r²SCAN predicts that Pm2Sm3PuN6 (C2/m) (remark: 4f levels left out) has an energy above hull of 0.0 meV/atom, a states at Fermi level of 0.28 per eV per atom, an unenhanced Sommerfeld coefficient of 8.0 mJ/(mol K²), a density of 9.21 g/cm³ and a net moment without 4f moments of 4.42 μB per formula unit.
PBEsol+DMFT gives SmRu2Ge2(100) (No. 139) (d_slab = 4.2 Å) an electronic heat capacity coefficient γ of 24.955 mJ/(mol K²).
r²SCAN gives Ni3InN (Pm-3m) an energy above hull of 0.0 meV/atom, a cohesive energy of 4.37 eV/atom, a states at Fermi level of 0.30 per eV per atom, an unenhanced Sommerfeld coefficient of 3.55 mJ/(mol K²) and a density of 8.96 g/cm³.
r²SCAN predicts that Y8RhZn2 (No. 12) has an energy above hull of 57 meV/atom, a cohesive energy of 4.04 eV/atom, a states at Fermi level of 0.60 per eV per atom, an unenhanced Sommerfeld coefficient of 15.6 mJ/(mol K²) and a density of 5.34 g/cm³.
r²SCAN gives beta-gold monoselenide (AuSe) an energy above hull of 39 meV/atom, a cohesive energy of 3.07 eV/atom, a states at Fermi level of 0.11 per eV per atom, an unenhanced Sommerfeld coefficient of 0.52 mJ/(mol K²), a density of 9.64 g/cm³ and a formation energy with spin-orbit coupling of -0.080 eV/atom. Experimentally, it has a formation enthalpy of -7.95 kJ/mol (powder, 298.15 K, Knudsen effusion vapour pressure).
r²SCAN predicts that TlRhIO6 (No. 149) has an energy above hull of 82 meV/atom, a cohesive energy of 3.44 eV/atom, a states at Fermi level of 0.48 per eV per atom, an unenhanced Sommerfeld coefficient of 10.17 mJ/(mol K²), a density of 7.02 g/cm³ and a formation energy with spin-orbit coupling of -0.547 eV/atom.
r2SCAN, harmonic, at constant volume gives forsterite (dimagnesium silicate) (Mg2SiO4) (No. 62) a harmonic heat capacity at 298 K by r2SCAN of 116.9 J/(mol K). When Mg2SiO4 (Pnma) is measured, the heat capacity is 118 J/(mol K) (300 K).
r²SCAN gives Zr2PtGa (P21/m) an energy above hull of 79 meV/atom, a cohesive energy of 5.86 eV/atom, a states at Fermi level of 0.85 per eV per atom, an unenhanced Sommerfeld coefficient of 8.00 mJ/(mol K²), a density of 9.59 g/cm³ and a formation energy with spin-orbit coupling of -0.892 eV/atom.
r²SCAN gives Mg4P6ON12 (No. 217) a vibrational entropy (50 K) of 5 J/(mol K), a vibrational entropy (100 K) of 37 J/(mol K), a vibrational entropy (200 K) of 140 J/(mol K), a vibrational entropy (298 K) of 251 J/(mol K), a vibrational entropy (600 K) of 536 J/(mol K) and a vibrational entropy (1000 K) of 796 J/(mol K).
r²SCAN predicts that Ca2YMgSe4 (No. 10) has an energy above hull of 63 meV/atom, a cohesive energy of 4.50 eV/atom, a states at Fermi level of 0.26 per eV per atom, an unenhanced Sommerfeld coefficient of 4.96 mJ/(mol K²) and a density of 4.39 g/cm³.
r²SCAN predicts that Ca2La3Mg3 (Immm) has an energy above hull of 48 meV/atom, a cohesive energy of 2.68 eV/atom, a states at Fermi level of 0.98 per eV per atom, an unenhanced Sommerfeld coefficient of 18.48 mJ/(mol K²) and a density of 3.46 g/cm³.
r²SCAN gives La2TaN3 (No. 15) an energy above hull of 9 meV/atom, a cohesive energy of 6.54 eV/atom, a states at Fermi level of 0.15 per eV per atom, an unenhanced Sommerfeld coefficient of 2.16 mJ/(mol K²), a density of 8.35 g/cm³ and a formation energy with spin-orbit coupling of -1.512 eV/atom.
GGA-PBEsol gives SnSi4C5 (I-4) a lowest optical phonon at the zone centre (negative if imaginary) of 224.1 cm⁻¹, a mean electronic relative permittivity of 7.791, a mean linear thermal expansion coefficient at 300 K of 2.681 10⁻⁶/K, a mean Grüneisen parameter at 300 K of 0.751, a heat capacity at constant pressure at 300 K of 147.1 J/(mol K) and an entropy at 298.15 K of 106.7 J/(mol K).
PBEsol+DMFT predicts that RuVMo2N2 (Amm2) has an electronic heat capacity coefficient γ of 17.598 mJ/(mol K²).
PBEsol+DMFT predicts that FeIr3 (No. 221) (-0.8% [001] uniaxial strain) has an electronic heat capacity coefficient γ of 14.480 mJ/(mol K²).
r²SCAN predicts that MnRuSn4 (I422) has an energy above hull of 40 meV/atom, a cohesive energy of 3.83 eV/atom, a states at Fermi level of 0.44 per eV per atom, an unenhanced Sommerfeld coefficient of 6.18 mJ/(mol K²), a density of 8.71 g/cm³ and a formation energy with spin-orbit coupling of -0.065 eV/atom.
r²SCAN gives LaAs2P (No. 6) a vibrational entropy (50 K) of 15.6 J/(mol K), a vibrational entropy (100 K) of 49.6 J/(mol K), a vibrational entropy (200 K) of 103.6 J/(mol K), a vibrational entropy (298 K) of 139.6 J/(mol K), a vibrational entropy (600 K) of 207.2 J/(mol K) and a vibrational entropy (1000 K) of 257.6 J/(mol K).
r2SCAN+rVV10 gives CsTl2TiBr8 (No. 10) an energy above hull of 52 meV/atom, a cohesive energy of 3.10 eV/atom, a states at Fermi level of 0.04 per eV per atom, an unenhanced Sommerfeld coefficient of 1.2 mJ/(mol K²), a density of 5.33 g/cm³ and a formation energy with spin-orbit coupling of -1.214 eV/atom.
r²SCAN gives Sr5Mg3Ge4 (No. 215) a mean linear thermal expansion coefficient at 300 K of 17.41 10⁻⁶/K, a mean Grüneisen parameter at 300 K of 1.436, a heat capacity at constant pressure at 300 K of 295.3 J/(mol K) and an entropy at 298.15 K of 472.6 J/(mol K).
r²SCAN gives CaAuIn (No. 187) an energy above hull of 49 meV/atom, a cohesive energy of 3.35 eV/atom, a states at Fermi level of 0.41 per eV per atom, an unenhanced Sommerfeld coefficient of 2.91 mJ/(mol K²), a density of 8.04 g/cm³ and a formation energy with spin-orbit coupling of -0.726 eV/atom.
r²SCAN gives IrAl3 (P63/mmc) an isochoric heat capacity (50 K) of 17.6 J/(mol K), an isochoric heat capacity (100 K) of 44.8 J/(mol K), an isochoric heat capacity (200 K) of 75.6 J/(mol K), an isochoric heat capacity (298 K) of 87.2 J/(mol K), an isochoric heat capacity (600 K) of 96.4 J/(mol K) and an isochoric heat capacity (1000 K) of 98.4 J/(mol K).
r2SCAN+rVV10 predicts that amorphous Si0.61Al0.15Mg0.13B0.11O0.764N0.651 (remark: a learned potential made the glass) has a vibrational entropy at 300 K of 1.46 k_B per atom and a zero-point energy of 105 meV/atom.
r²SCAN gives Ba3Ni7B2 (No. 166) an energy above hull of 144 meV/atom, a cohesive energy of 4.29 eV/atom, a states at Fermi level of 0.39 per eV per atom, an unenhanced Sommerfeld coefficient of 11.2 mJ/(mol K²) and a density of 7.48 g/cm³.
r²SCAN gives ordered Zr0.8Ti0.2N (No. 87) an energy above hull of 49 meV/atom, a cohesive energy of 7.04 eV/atom, a states at Fermi level of 0.37 per eV per atom, an unenhanced Sommerfeld coefficient of 1.76 mJ/(mol K²) and a density of 6.91 g/cm³.
r²SCAN gives Pd3Au4Bi (No. 71) an energy above hull of 87 meV/atom, a cohesive energy of 3.60 eV/atom, a states at Fermi level of 0.45 per eV per atom, an unenhanced Sommerfeld coefficient of 8.56 mJ/(mol K²), a density of 15.42 g/cm³ and a formation energy with spin-orbit coupling of -0.037 eV/atom.
r2SCAN+U gives La3CeCu2O8 (P4mm) an energy above hull of 22 meV/atom, a states at Fermi level of 0.26 per eV per atom, an unenhanced Sommerfeld coefficient of 8.4 mJ/(mol K²) and a density of 6.87 g/cm³.
r²SCAN gives LaAu2Sn2 (No. 11) an energy above hull of 0.0 meV/atom, a cohesive energy of 4.13 eV/atom, a states at Fermi level of 0.37 per eV per atom, an unenhanced Sommerfeld coefficient of 4.40 mJ/(mol K²), a density of 10.44 g/cm³ and a formation energy with spin-orbit coupling of -0.684 eV/atom.
r2SCAN+U gives Sr2AlVO5 (No. 46) a vibrational entropy (50 K) of 9.9 J/(mol K), a vibrational entropy (100 K) of 42.3 J/(mol K), a vibrational entropy (200 K) of 116.1 J/(mol K), a vibrational entropy (298 K) of 179.1 J/(mol K), a vibrational entropy (600 K) of 314.1 J/(mol K) and a vibrational entropy (1000 K) of 423.0 J/(mol K).
r2SCAN, quasi-harmonic to first order, at constant pressure, with the electrons' part, if any predicts that TiTa3Al3 (No. 187) has a heat capacity at constant pressure at 300 K by r2SCAN of 162.4 J/(mol K).
r²SCAN gives Ce3Pb2Sn5 (No. 65) an energy above hull of 6 meV/atom, a cohesive energy of 3.99 eV/atom, a states at Fermi level of 0.59 per eV per atom, an unenhanced Sommerfeld coefficient of 13.9 mJ/(mol K²), a density of 8.37 g/cm³ and a formation energy with spin-orbit coupling of -0.605 eV/atom.
r2SCAN+U predicts that Mg2Mn(PO4)2 (No. 14) has a vibrational entropy (50 K) of 10 J/(mol K), a vibrational entropy (100 K) of 46 J/(mol K), a vibrational entropy (200 K) of 130 J/(mol K), a vibrational entropy (298 K) of 205 J/(mol K), a vibrational entropy (600 K) of 380 J/(mol K) and a vibrational entropy (1000 K) of 532 J/(mol K).
r²SCAN predicts that La2Mg3Ni2Al (No. 8) has an energy above hull of 17 meV/atom, a cohesive energy of 3.55 eV/atom, a states at Fermi level of 0.43 per eV per atom, an unenhanced Sommerfeld coefficient of 8.00 mJ/(mol K²) and a density of 4.81 g/cm³.